{"compound": "K2HF", "space_group": "P4/mmm", "method": "r2SCAN+rVV10", "volume [Å³/atom]": 19.7}
{"compound": "tetragonal TiWGe₂", "space_group": "P4mm, tetragonal", "method": "DFT (PBEsol)", "density [g/cm³]": 10.26, "mean distance to the nearest neighbour [Å]": 2.667, "lattice constant a [Å]": 3.367, "lattice constant c [Å]": 5.382, "mean distance from the W site to its 10 nearest neighbours [Å]": 2.720}
{"compound": "hexagonal TmMgIn", "space_group": "P6̄2m, hexagonal", "method": "DFT (PBE)", "shear modulus [GPa]": 40, "Young's modulus [GPa]": 97}
{"compound": "tetragonal Hf₂Nb₃Ag", "space_group": "P4/mmm, tetragonal", "method": "r2SCAN meta-GGA", "energy of formation [eV/atom]": -0.01}
{"compound": "hexagonal HfSSe", "space_group": "P6₃mc, hexagonal", "system": "two-dimensional (2D) nanosheet, layer number N = 1", "method": "PBE+D3(BJ)", "cleavage energy [J/m2]": 0.39}
{"compound": "Zn2SCl2", "space_group": "I-4m2", "method": "HSE06 hybrid DFT", "calculated least direct gap [eV]": 4.45}
{"compound": "Mg3InAs3", "space_group": "C2221", "method": "G0W0 from r2SCAN (with r2SCAN's spin-orbit coupling added)", "calculated least direct gap by G0W0 with spin-orbit coupling [eV]": 1.47, "calculated excess of the least direct gap over the band gap by G0W0 with spin-orbit coupling [eV]": 0.00}
{"compound": "NbS₂", "system": "two-dimensional (2D) nanosheet, parallel bilayer, S-on-S stacking", "method": "r2SCAN meta-GGA", "density of states within about 0.2 eV of the Fermi level [states/eV per atom]": 0.618}
{"compound": "α-LiAlO2", "space_group": "R-3m", "method": "DFT (PBEsol)", "mean lattice thermal conductivity at 300 K [W/(m K)]": 23.78, "lattice thermal conductivity across the c axis at 300 K [W/(m K)]": 30.54, "lattice thermal conductivity along the c axis at 300 K [W/(m K)]": 10.24, "mean lattice thermal conductivity at 300 K with a single isotope of each element [W/(m K)]": 24.74, "experimental value": "LiAlO2 (P41212): thermal conductivity 13.5 W/(m K) (300 K, experimental value quoted from Ortiz et al.)"}
{"compound": "aragonite CaCO₃", "space_group": "Pnma, orthorhombic", "method": "r2SCAN+rVV10", "volume [Å³/atom]": 11.0, "experimental value": "volume 11.35 Å³/atom (diffraction)"}
{"compound": "La2ScLuO6", "space_group": "Pm", "method": "DFT (PBE)", "mean electron mass [m_e]": 3.62}
{"compound": "HgSb2", "space_group": "P-3m1", "method": "DFT (PBEsol)", "energy of formation [eV/atom]": 0.03}
{"compound": "monoclinic AlP₃O₉", "space_group": "P2₁/c, monoclinic", "method": "r2SCAN+rVV10", "calculated least direct gap [eV]": 6.81}
{"compound": "AlB2-type VB₂", "space_group": "P6/mmm, hexagonal", "system": "at 5 GPa", "method": "DFT (PBE)", "density of states within about 0.2 eV of the Fermi level [states/eV per atom]": 0.383, "mean Fermi velocity [10⁵ m/s]": 5.146}
{"compound": "silicon containing 10^18.8 gallium atoms per cm³ as grown in a 10^−0.5 bar hydrogen ambient at 1200 °C", "method": "HSE (25% exact exchange in Si, 33% in Ge) defect energies in mass action", "log10 of the holes per cm³": 18.59, "log10 of the solubility per cm³": 20.06, "supersaturation [eV]": -0.588}
{"compound": "(111)-oriented cubic Ti₃Sn surface", "space_group": "Pm3̄m, cubic", "system": "t_film = 9.6 Å", "method": "DFT (PBE)", "density of states within about 0.2 eV of the Fermi level [states/eV per atom]": 1.465}
{"compound": "orthorhombic ordered CsK₀.₅Na₀.₅Te", "space_group": "Cmcm, orthorhombic", "method": "r2SCAN meta-GGA", "net moment [μB/atom]": 0.00}
{"compound": "hexagonal ScMo₂GaB₄", "space_group": "P6̄m2, hexagonal", "method": "DFT (PBEsol)", "logarithmic mean energy of the phonons that couple [meV]": 28.5, "product of λ and the phonons' mean square energy [meV²]": 458}
{"compound": "tetragonal K₂Cd(N₃)₄", "space_group": "I4̄2m, tetragonal", "method": "r2SCAN meta-GGA", "density [g/cm³]": 1.32, "energy above competing phases [meV/atom]": 286, "cohesive energy [eV/atom]": 3.84}
{"compound": "tetragonal ordered Ga₀.₅Al₀.₅As", "space_group": "P4̄m2, tetragonal", "method": "r2SCAN meta-GGA", "net moment [μB/atom]": 0.00}
{"compound": "monoclinic FeSbS", "space_group": "P2₁/c, monoclinic", "system": "temperature: 300", "method": "Boltzmann equation in PET-MAD, on a structure that the potential relaxed and DFT didn't", "share of the lattice thermal conductivity that is tunnelling between modes at 300 K by the Boltzmann equation in a learned potential [%]": 1, "share of the heat-carrying phonons' scattering that is by four-phonon collisions at 300 K by the Boltzmann equation in a learned potential [%]": 2, "free path beyond which half of the heat is carried at 300 K by the Boltzmann equation in a learned potential [nm]": 97.4}
{"compound": "CaF2", "space_group": "Fm-3m", "system": "-2% biaxial strain in the (001) plane", "method": "DFT (PBEsol)", "lowest optical phonon at the zone centre (negative if imaginary) [cm⁻¹]": 271.2, "mean lattice thermal conductivity at 300 K [W/(m K)]": 11.86, "lattice thermal conductivity across the c axis at 300 K [W/(m K)]": 11.90, "lattice thermal conductivity along the c axis at 300 K [W/(m K)]": 11.78, "mean lattice thermal conductivity at 300 K with a single isotope of each element [W/(m K)]": 11.94, "experimental value": "unstrained CaF2 (Fm-3m): thermal conductivity 9.5 W/(m K) (298 K), thermal conductivity 9.7 W/(m K) (295 K, two-strip method), thermal conductivity 9.7 W/(m K) (Kodak Irtran 3)"}
{"compound": "trigonal Hf₂TiN₃", "space_group": "P3̄m1, trigonal", "method": "r2SCAN meta-GGA", "density of states within about 0.2 eV of the Fermi level [states/eV per atom]": 0.329}
{"compound": "tetragonal SrCo₂Ge₂", "space_group": "I4/mmm, tetragonal", "method": "r2SCAN meta-GGA", "shear modulus [GPa]": 59}
{"compound": "monoclinic ordered In₀.₅Al₀.₅S", "space_group": "C2/c, monoclinic", "method": "r2SCAN+rVV10", "volume [Å³/atom]": 23.8}
{"compound": "alpha-NaNH₂", "method": "r2SCAN meta-GGA", "density [g/cm³]": 1.44, "energy above competing phases [meV/atom]": -84, "cohesive energy [eV/atom]": 3.05, "experimental value": "density 1.39 g/cm³ (orthorhombic)"}
{"compound": "hexagonal SrFeAlO₄", "space_group": "P6₃, hexagonal", "method": "r2SCAN+U", "calculated least direct gap [eV]": 3.42}
{"compound": "L12 MgAg₃", "space_group": "Pm3̄m, cubic", "system": "(001)-plane biaxial strain: -2.4%", "method": "DFT (PBE)", "remark": "doubtful", "energy relative to the unstrained cell [meV/atom]": 4.242}
{"compound": "PdSn", "space_group": "Pnma", "method": "DFT (PBEsol)", "volume [Å³/atom]": 18.9, "experimental value": "volume 18.74 Å³/atom (diffraction)"}
{"compound": "monoclinic Na₄P₂S₆", "space_group": "C2/m, monoclinic", "system": "temperature: 300", "method": "DFT (PBEsol)", "lattice thermal conductivity in its best direction at 300 K by the Boltzmann equation in PBEsol [W/(m K)]": 1.20, "lattice thermal conductivity in its worst direction at 300 K by the Boltzmann equation in PBEsol [W/(m K)]": 0.83, "ratio of the best direction's lattice thermal conductivity to the worst's at 300 K by the Boltzmann equation in PBEsol": 1.45, "mean lattice thermal conductivity with one isotope of each element at 300 K by the Boltzmann equation in PBEsol [W/(m K)]": 1.08, "mean width of the phonons, as a share of their frequency, at 300 K by the Boltzmann equation in PBEsol [%]": 5.0, "free path beyond which half of the heat is carried at 300 K by the Boltzmann equation in PBEsol [nm]": 7.8}
{"compound": "KSiB5", "space_group": "Pnma", "method": "a learned potential, harmonic, on a structure that the potential relaxed and DFT didn't", "lowest optical phonon at Γ (negative if imaginary) by a learned potential [cm⁻¹]": 117, "highest phonon at Γ without the LO shift by a learned potential [cm⁻¹]": 1137, "lowest phonon among the waves that double the cell (negative if imaginary) by a learned potential [cm⁻¹]": 91, "most imaginary phonon (negative, or 0 if there is none) by a learned potential [cm⁻¹]": 0, "top of the phonon spectrum by a learned potential [cm⁻¹]": 1137, "mean phonon frequency by a learned potential [cm⁻¹]": 536}
{"compound": "orthorhombic BaCaCu", "space_group": "Cmcm, orthorhombic", "method": "r2SCAN meta-GGA", "density [g/cm³]": 3.65, "cohesive energy [eV/atom]": 2.71}